Computed values

* TlNO3 in R3m: r²SCAN density 5.32 g/cm^3, decomposition energy ΔEd (compound minus competing phases) 11 meV per atom, crystal binding energy relative to isolated atoms 3.66 eV per atom [lab value: TlNO3 (Pnma): density = 5.56 g/cm³ (294.6 K)]
* monoclinic MgAsSe2I in C2/m: r2SCAN+rVV10 volume per atom 26 Å³ per atom
* trigonal GeSi3 in P3m1: PET-OMAD-S (machine-learned potential) (remark: without LO-TO splitting) highest phonon wavenumber at q = 0 (without LO–TO splitting) 484 1/cm [lab value: Si0.75Ge0.25 (diamond-type random alloy, Fd-3m): highest zone-centre phonon = 502 cm⁻¹ (film, 300 K, Raman scattering)]
* tetragonal Na2Cd2SnAs in P4mm: r²SCAN net spin moment 0.0 Bohr magnetons per atom